wurtzite beryllia in P6$_3$mc by DFT (PBEsol) -> second-order elastic constant C$_{33}$ 475.8 GPa, second-order elastic constant C$_{44}$ 137.1 GPa, Poisson's ratio ν$_H$ in the Hill approximation 0.214, polycrystalline longitudinal sound velocity 11.86 km/s, polycrystalline shear wave velocity 7.152 km/s, Θ$_D$ (elastic) 1237 K; vs lab value: C33 491.6 GPa (bromellite, single crystal), C44 153 GPa (bromellite), Poisson's ratio 0.26 (ceramic), longitudinal speed of sound 11910 m/s (porosity 0.006), transverse speed of sound 7.411 km/s (wurtzite, 298 K, Hill average from single-crystal constants, ultrasonic pulse), Debye temperature 1173 K (approximate)
tetragonal Ru$_3$NbTa$_2$ in P4/mmm by DFT (PBEsol) -> second-order elastic constant C$_{33}$ 348.5 GPa, second-order elastic constant C$_{44}$ 75.93 GPa, orientationally averaged unscreened plasma frequency 4.640 eV, ab-plane unscreened plasma frequency 4.890 eV, c-axis Drude plasma frequency 4.095 eV, direction-averaged ρλ 10.79 10⁻¹⁶ Ω m²
tetragonal ordered Ga$_{0.75}$Al$_{0.25}$Sb in P$\bar{4}$m2 by DFT (PBEsol) -> second-order elastic constant C$_{33}$ 80.70 GPa, second-order elastic constant C$_{44}$ 38.49 GPa, Poisson's ratio ν$_H$ in the Hill approximation 0.256, empirical Vickers hardness estimate 4.629 GPa, polycrystalline longitudinal sound velocity 4.233 km/s, polycrystalline shear wave velocity 2.423 km/s
hcp scandium by DFT (PBE) -> second-order elastic constant C$_{33}$ 99.58 GPa, second-order elastic constant C$_{44}$ 27.96 GPa, Poisson's ratio ν$_H$ in the Hill approximation 0.269, polycrystalline longitudinal sound velocity 5.635 km/s, polycrystalline shear wave velocity 3.168 km/s, Θ$_D$ (elastic) 360.2 K; vs lab value: C33 107 GPa (295 K, measured values compiled by Hearmon), C44 27.7 GPa (hcp, single crystal, 298 K), Poisson's ratio 0.279 (hcp, α, 298 K), longitudinal speed of sound 5.57 km/s (polycrystal, transducer transit time), transverse speed of sound 3.07 km/s (polycrystal, transducer transit time), Debye temperature 345.3 K
tetragonal TiSi$_3$C$_4$ in P$\bar{4}$m2, +2% (001) biaxial strain by DFT (PBEsol) -> second-order elastic constant C$_{33}$ 298.9 GPa, second-order elastic constant C$_{44}$ 92.86 GPa, ΔE vs. the undeformed cell 9.204 meV/atom, mean biaxial stress (tension positive) 6.740 GPa, Poisson's ratio ν$_H$ in the Hill approximation 0.271, polycrystalline longitudinal sound velocity 9.832 km/s
2H-SnS2 in P-3m1 by PBE+D3(BJ) -> second-order elastic constant C$_{33}$ 29.82 GPa, second-order elastic constant C$_{44}$ 11.32 GPa, Poisson's ratio ν$_H$ in the Hill approximation 0.233; vs lab value: C33 39 GPa (2H (also labelled 1T), trigonal berndtite, single crystal, 295 K, rho*v_L^2 from time-domain Brillouin scattering velocity)
hexagonal RuTa$_2$N$_3$ in P$\bar{6}$2m by DFT (PBEsol) -> second-order elastic constant C$_{33}$ 754.6 GPa, second-order elastic constant C$_{44}$ 97.45 GPa, orientationally averaged unscreened plasma frequency 4.038 eV, ab-plane unscreened plasma frequency 3.348 eV, c-axis Drude plasma frequency 5.148 eV, direction-averaged ρλ 14.65 10⁻¹⁶ Ω m²
tetragonal RuNbN in P4/nmm by DFT (PBEsol) -> second-order elastic constant C$_{33}$ 451.4 GPa, second-order elastic constant C$_{44}$ 141.0 GPa, orientationally averaged unscreened plasma frequency 5.445 eV, ab-plane unscreened plasma frequency 6.460 eV, c-axis Drude plasma frequency 2.344 eV, direction-averaged ρλ 8.132 10⁻¹⁶ Ω m²
Al2SbP in P3m1 by DFT (PBEsol) -> second-order elastic constant C$_{33}$ 136.8 GPa, second-order elastic constant C$_{44}$ 26.96 GPa, Poisson's ratio ν$_H$ in the Hill approximation 0.279, empirical Vickers hardness estimate 5.134 GPa, polycrystalline longitudinal sound velocity 5.635 km/s, polycrystalline shear wave velocity 3.122 km/s
rhombohedral sodium yttrium oxide in R$\bar{3}$m by DFT (PBEsol) -> second-order elastic constant C$_{33}$ 122.0 GPa, second-order elastic constant C$_{44}$ 35.10 GPa, Poisson's ratio ν$_H$ in the Hill approximation 0.239, polycrystalline longitudinal sound velocity 6.112 km/s, polycrystalline shear wave velocity 3.581 km/s, Θ$_D$ (elastic) 494.0 K
trigonal GaYN$_2$ in P3m1 by DFT-LDA -> second-order elastic constant C$_{33}$ 187.0 GPa, second-order elastic constant C$_{44}$ 31.57 GPa, Poisson's ratio ν$_H$ in the Hill approximation 0.370, polycrystalline longitudinal sound velocity 5.922 km/s, polycrystalline shear wave velocity 2.686 km/s, Θ$_D$ (elastic) 371.4 K
hexagonal hafnium diboride by DFT (PBEsol) -> second-order elastic constant C$_{33}$ 475.9 GPa, second-order elastic constant C$_{44}$ 276.5 GPa, Poisson's ratio ν$_H$ in the Hill approximation 0.135, polycrystalline longitudinal sound velocity 7.293 km/s, polycrystalline shear wave velocity 4.736 km/s, Θ$_D$ (elastic) 723.8 K; vs lab value: Poisson's ratio 0.118, Debye temperature 550 K
tetragonal GaBP$_2$ in P$\bar{4}$m2 by DFT (PBEsol) -> second-order elastic constant C$_{33}$ 228.4 GPa, second-order elastic constant C$_{44}$ 100.7 GPa, Poisson's ratio ν$_H$ in the Hill approximation 0.211, empirical Vickers hardness estimate 12.68 GPa, polycrystalline longitudinal sound velocity 7.739 km/s, polycrystalline shear wave velocity 4.686 km/s
Mg2SnGeO6 in R3 by DFT (PBEsol) -> second-order elastic constant C$_{33}$ 251.3 GPa, second-order elastic constant C$_{44}$ 77.19 GPa, Poisson's ratio ν$_H$ in the Hill approximation 0.270, polycrystalline longitudinal sound velocity 7.255 km/s, polycrystalline shear wave velocity 4.072 km/s, Θ$_D$ (elastic) 615.6 K
MgCdSe2 in R3m by DFT (PBEsol) -> second-order elastic constant C$_{33}$ 77.49 GPa, second-order elastic constant C$_{44}$ 13.02 GPa, Poisson's ratio ν$_H$ in the Hill approximation 0.362, polycrystalline longitudinal sound velocity 3.944 km/s, polycrystalline shear wave velocity 1.832 km/s, Θ$_D$ (elastic) 204.3 K
rhombohedral Al$_2$Ta$_3$Ti$_3$ in R32 by r2SCAN meta-GGA -> second-order elastic constant C$_{33}$ 192.1 GPa, second-order elastic constant C$_{44}$ 67.46 GPa, Poisson's ratio ν$_H$ in the Hill approximation 0.340, polycrystalline longitudinal sound velocity 4.895 km/s, polycrystalline shear wave velocity 2.410 km/s, Θ$_D$ (elastic) 313.7 K
tetragonal InScAl$_2$N$_4$ in P4mm by DFT (PBEsol) -> second-order elastic constant C$_{33}$ 347.3 GPa, second-order elastic constant C$_{44}$ 161.8 GPa, Poisson's ratio ν$_H$ in the Hill approximation 0.223, polycrystalline longitudinal sound velocity 8.525 km/s, polycrystalline shear wave velocity 5.088 km/s, Θ$_D$ (elastic) 770.6 K
tetragonal Al$_2$ScN$_3$ in I$\bar{4}$m2 by DFT (PBEsol) -> second-order elastic constant C$_{33}$ 244.4 GPa, second-order elastic constant C$_{44}$ 78.92 GPa, Poisson's ratio ν$_H$ in the Hill approximation 0.328, polycrystalline longitudinal sound velocity 9.020 km/s, polycrystalline shear wave velocity 4.563 km/s, Θ$_D$ (elastic) 671.5 K
rhombohedral calcium nitride chloride in R$\bar{3}$m by DFT (PBEsol) -> second-order elastic constant C$_{33}$ 112.9 GPa, second-order elastic constant C$_{44}$ 35.67 GPa, Poisson's ratio ν$_H$ in the Hill approximation 0.232, polycrystalline longitudinal sound velocity 6.428 km/s, polycrystalline shear wave velocity 3.799 km/s, Θ$_D$ (elastic) 474.1 K
hexagonal close-packed magnesium metal by r2SCAN meta-GGA -> second-order elastic constant C$_{33}$ 76.70 GPa, second-order elastic constant C$_{44}$ 22.12 GPa, orientationally averaged unscreened plasma frequency 7.386 eV, ab-plane unscreened plasma frequency 7.212 eV, c-axis Drude plasma frequency 7.723 eV, direction-averaged ρλ 10.51 10⁻¹⁶ Ω m²; vs lab value: C33 61.7 GPa (experimental value quoted from the AIP Handbook), C44 16.4 GPa (hcp, single crystal, 300 K)
tetragonal Al$_5$RuW$_2$ in P4/mmm by DFT (PBEsol) -> second-order elastic constant C$_{33}$ 276.3 GPa, second-order elastic constant C$_{44}$ 99.30 GPa, Poisson's ratio ν$_H$ in the Hill approximation 0.310, polycrystalline longitudinal sound velocity 5.716 km/s, polycrystalline shear wave velocity 2.997 km/s, Θ$_D$ (elastic) 407.3 K
TiNb2CN2 in P-6m2 by r2SCAN meta-GGA -> second-order elastic constant C$_{33}$ 775.0 GPa, second-order elastic constant C$_{44}$ 106.2 GPa, orientationally averaged unscreened plasma frequency 4.116 eV, ab-plane unscreened plasma frequency 4.312 eV, direction-averaged ρλ 9.384 10⁻¹⁶ Ω m², resistivity–mean free path product in the basal plane 8.410 10⁻¹⁶ Ω m²
tetragonal Ge$_3$C in P$\bar{4}$m2 by DFT (PBEsol) -> second-order elastic constant C$_{33}$ 183.3 GPa, second-order elastic constant C$_{44}$ 84.52 GPa, Poisson's ratio ν$_H$ in the Hill approximation 0.234, empirical Vickers hardness estimate 9.926 GPa, polycrystalline longitudinal sound velocity 5.777 km/s, polycrystalline shear wave velocity 3.404 km/s
tetragonal ZrTa$_2$C$_3$ in I4/mmm by DFT (PBEsol) -> second-order elastic constant C$_{33}$ 702.0 GPa, second-order elastic constant C$_{44}$ 178.5 GPa, Poisson's ratio ν$_H$ in the Hill approximation 0.218, polycrystalline longitudinal sound velocity 7.074 km/s, polycrystalline shear wave velocity 4.248 km/s, Θ$_D$ (elastic) 620.2 K